First-principles data

Ag2HgSnSe2S2 (#5) by r2SCAN + spin-orbit coupling => valence spin splitting 35 meV, valence spin splitting coefficient α 1.5 eV Å, conduction spin splitting 3 meV, conduction spin splitting coefficient α 0.49 eV Å
MgHgSe2 (Pmn21) by DFT-r2SCAN => powder d 23.7 pm/V, largest d with pump and harmonic polarised alike 46.2 pm/V, Miller ratio 0.129 pm/V
BaCaCdSb2 (barium calcium cadmium antimonide) (#36) by DFT-HSE06 => computed widest gap near the Fermi level 0.791 eV, computed gap between filled and empty levels 0.791 eV
VRh4Ir (Cmmm) by DFT-HSE06 => computed band gap 0.00 eV
MgS/ZnS0.6875Te0.3125 interface, (001) orientation, at the in-plane lattice constant of GaAs by HSE06 + spin-orbit coupling => computed first layer's gap 4.53 eV
gadolinium oxide fluoride (GdOF) (#129) by DFT-r2SCAN (remark: without LO-TO splitting) => highest zone-center phonon 530 cm-1
Pd-Pt compound PdPt7 (#225) by DFT-r2SCAN => computed band gap 0.00 eV
KNa2Pb3Mg3In3Se12 (I222), (011) surface by DFT-r2SCAN => surface energy 0.31 J/m2
BaBiNbO6 (P-31c), holes by r2SCAN + spin-orbit coupling (remark: The holes are so heavy that they may hop rather than move in bands, which the calculation assumes) => highest power factor over relaxation time (300 K) 11 ×10¹⁰ W/(m K² s), highest power factor over relaxation time (600 K) 14 ×10¹⁰ W/(m K² s)
interface between a-Al0.6B0.4O1.09N0.27 and 4H-SiC by r2SCAN with hybrid band edges (remark: a learned potential made the glass; this method failed a lab check: barrier for electrons) => electron barrier 1.659 eV
amorphous titanium yttrium oxide (Ti0.88Y0.12O1.94) by r2SCAN+rVV10 (remark: a learned potential made the glass) => mean Born charge (O) -2.64 e, mean Born charge (Ti) 5.24 e, mean Born charge (Y) 4.25 e
Rb4Au2HCl (P2/m) by HISS => computed band gap 3.17 eV
BaCa2(CO3)2F2 (Cmcm), La on Ca's site, in the growth that favours it most by r2SCAN with HSE06 band edges => formation energy with Fermi level in mid gap 0.54 eV
La-Ir-Zn compound La2IrZn (#38) by DFT-r2SCAN => mean interband ε2 from 800 to 2500 nm 38
silver indium ditelluride (AgInTe2) (#160) by MACE-MPA-0 (machine-learned potential) (remark: without LO-TO splitting) => highest zone-center phonon 173 cm-1 [experiment: AgInTe2 (I-42d): highest zone-centre phonon = 168 cm⁻¹ (far-infrared reflectivity)]
Cu-Zn-Ga compound CuZn3Ga (#63), (100) slab, slab thickness = 4.3 Å by DFT (LDA) => work function 4.69 eV
Cu-Au-Zn-Al compound CuAu2ZnAl (#11) by DFT-r2SCAN => electrons per atom (filled shells, Al 3p) 2.6, band centre from the Fermi level (filled shells, Al 3p) -4.52 eV
MgLa2ZrO6 (magnesium lanthanum zirconium oxide) (#148) by r2SCAN+rVV10 => formation energy -3.71 eV/atom
half-Heusler TiPtGe by DFT-r2SCAN => magnetic moment 0.00 μB/atom
CaY2Te4 (P2/m), electrons by r2SCAN + spin-orbit coupling (remark: The undoped crystal's own electrons and holes change the coefficient by 10 μV/K or more up to 10¹⁹ per cm³ at 900 K, and the second set's often at heavier doping and lower temperature too. Those values hang on the gap, and on giving electrons and holes the same relaxation time. r2SCAN usually makes a gap too narrow. HSE06 gives these bands a gap of 0.90 eV) => highest power factor over relaxation time (300 K) 7.9 ×10¹⁰ W/(m K² s), highest power factor over relaxation time (600 K) 26 ×10¹⁰ W/(m K² s), highest power factor over relaxation time (900 K) 49 ×10¹⁰ W/(m K² s)
Mg3Cd3S4Te2 (#156) by DFT-PBEsol (remark: without LO-TO splitting) => highest zone-center phonon 380 cm-1
Ba2GaNbO6 (Fm-3m), at 600 K by DFT-r2SCAN => cubic forces at classical thermal displacements percent of harmonic 20, four phonon percent of heat carrying phonons scattering 11, tunnelling percent of conductivity 18
monoclinic NbSb2(20-1)/monoclinic Ir4Si5(001) by r2SCAN+rVV10 => work of separation 1.66 J/m², shortest distance across 2.49 Å, contact potential 0.60 eV
SrMgGe3 (strontium magnesium germanide) (#63) by DFT-r2SCAN => wavelength (dip in reflectance) 660 nm, reflectance (dip in reflectance) 36 %